Calculated properties

Task: estimate the r²SCAN result for a neutral Mg vacancy in Ba3MgO in Pm-3m (40-atom cell).
Answer: density of states within about 0.4 eV of the Fermi energy 0.828 states/eV per atom

Task: estimate the r²SCAN result for Ba<sub>4</sub>ZnAg<sub>2</sub>Al in Pmm2, orthorhombic (Pmm2 ordering, 50% unlike pairs).
Answer: density of states within about 0.4 eV of the Fermi energy 0.902 states/eV per atom

Task: estimate the HSE result for MgCd<sub>5</sub>Ir<sub>4</sub>Ag<sub>2</sub> in I4/mmm, tetragonal.
Answer: density of states within about 0.4 eV of the Fermi energy 0.308 states/eV per atom and energy of mixing ΔE<sub>mix</sub> (reference states: Mg<sub>3</sub>Ir<sub>2</sub>Ag and Cd<sub>3</sub>Ir<sub>2</sub>Ag, both in space group P4/mmm) -10.46 meV atom⁻¹

Task: estimate the LDA result for Hf<sub>2</sub>TaTiV<sub>4</sub>Ge<sub>4</sub> in Amm2, orthorhombic (remark: doubtful: the average over energy may be far from the value at the Fermi level itself, and can even change the other way).
Answer: density of states within about 0.4 eV of the Fermi energy 0.510 states/eV per atom

Q: What does r²SCAN+SOC give for a beryllium-for-germanium substitution (Be<sub>Ge</sub>) in Hf<sub>5</sub>Ge<sub>3</sub> in P6<sub>3</sub>/mcm, hexagonal (1 out of 12)?
A: The density of states within about 0.4 eV of the Fermi energy is 0.468 states/eV per atom.

Task: estimate the HSE result for Ti<sub>2</sub>Al<sub>3</sub>Pt<sub>3</sub> in R-3m, rhombohedral (SL with (m, n) = (1, 1)).
Answer: density of states within about 0.4 eV of the Fermi energy 0.410 states/eV per atom

Task: estimate the N12 result for LaNi<sub>3</sub>Cu<sub>2</sub> in P6/mmm, hexagonal.
Answer: density of states within about 0.4 eV of the Fermi energy 0.609 states/eV per atom

Task: estimate the r²SCAN+SOC result for a neutral tungsten vacancy (V<sub>W</sub>) (8-fold site) in TaW<sub>2</sub>MoAs<sub>6</sub> in Cm, monoclinic (calculated in a cell of 30 atoms).
Answer: density of states within about 0.4 eV of the Fermi energy 0.403 states/eV per atom

Q: What does GGA-PBEsol give for Ba<sub>2</sub>Sn<sub>2</sub>S<sub>5</sub>O in I4/mmm, tetragonal (remark: doubtful)?
A: The density of states within about 0.4 eV of the Fermi energy is 0.384 states/eV per atom.

Q: What does HSE give for BaIn in Pm-3m, cubic?
A: The density of states within about 0.4 eV of the Fermi energy is 0.643 states/eV per atom and the ΔE (vs. P-1 phase) is 57.78 meV atom⁻¹.

Task: estimate the r²SCAN result for a neutral Zr vacancy in ZrPd6Au2 in C2/m (36-atom cell).
Answer: density of states within about 0.4 eV of the Fermi energy 0.679 states/eV per atom

Q: What does r²SCAN give for VPdPt in Pmmm, orthorhombic?
A: The density of states within about 0.4 eV of the Fermi energy is 0.735 states/eV per atom.

Q: What does AM05 give for BaPt2Ag2Au in Cccm?
A: The density of states within about 0.4 eV of the Fermi energy is 0.373 states/eV per atom.

Task: estimate the LDA result for ScFe<sub>6</sub>Ge<sub>4</sub> in R-3m, rhombohedral (120° spin structure).
Answer: density of states within about 0.4 eV of the Fermi energy 1.451 states/eV per atom, maximum local spin moment 1.094 μ_B and ΔE vs. the FM-start solution 126.9 meV per Fe atom

Q: What does HSE give for AuPbBi in Fddd, orthorhombic?
A: The density of states within about 0.4 eV of the Fermi energy is 0.359 states/eV per atom.

Task: estimate the r²SCAN result for an iridium-for-ruthenium substitution (Ir<sub>Ru</sub>) in SrRu<sub>2</sub>P<sub>2</sub> in I4/mmm, tetragonal (1 out of 10).
Answer: density of states within about 0.4 eV of the Fermi energy 0.311 states/eV per atom

Q: What does HISS give for a tin-for-copper substitution (Sn<sub>Cu</sub>) (site 2 of 2) in famatinite Cu<sub>3</sub>SbS<sub>4</sub> in I-42m, tetragonal (1 out of 12)?
A: The density of states within about 0.4 eV of the Fermi energy is 0.232 states/eV per atom.

Q: What does LDA give for a neutral Ir vacancy in AlIr2HfSr in I-4m2 (25-atom cell)?
A: The density of states within about 0.4 eV of the Fermi energy is 0.557 states/eV per atom.

Q: What does GGA-PBEsol give for CrSb<sub>2</sub> in I4/mcm, tetragonal?
A: The density of states within about 0.4 eV of the Fermi energy is 0.679 states/eV per atom, the spin polarization near the Fermi level is 19.65 % and the maximum local spin moment is 2.055 μ_B.
In the lab, CrSb2 (marcasite, Pnnm) shows an ordered moment of 1.94 μB (for Cr, neutron diffraction).

Task: estimate the r²SCAN+SOC result for Ti substituting for Hf (site 1 of 2) in Hf2InTe4 in P2/m (1 in 8).
Answer: density of states within about 0.4 eV of the Fermi energy 0.462 states/eV per atom

Q: What does r²SCAN give for Ca<sub>2</sub>TaPt<sub>3</sub>Ge<sub>4</sub> in C222, orthorhombic?
A: The density of states within about 0.4 eV of the Fermi energy is 0.377 states/eV per atom.

Task: estimate the r²SCAN result for TaV<sub>2</sub>Ni in Ama2, orthorhombic.
Answer: density of states within about 0.4 eV of the Fermi energy 1.214 states/eV per atom and energy of mixing ΔE<sub>mix</sub> (reference states: Ta<sub>3</sub>Ni and V<sub>3</sub>Ni, both in space group Pm-3n) 32.43 meV atom⁻¹

Task: estimate the LAK result for Ag<sub>2</sub>ZnSnS<sub>4</sub> in P-42m, tetragonal (P-42m ordering, 33% unlike pairs).
Answer: density of states within about 0.4 eV of the Fermi energy 0.479 states/eV per atom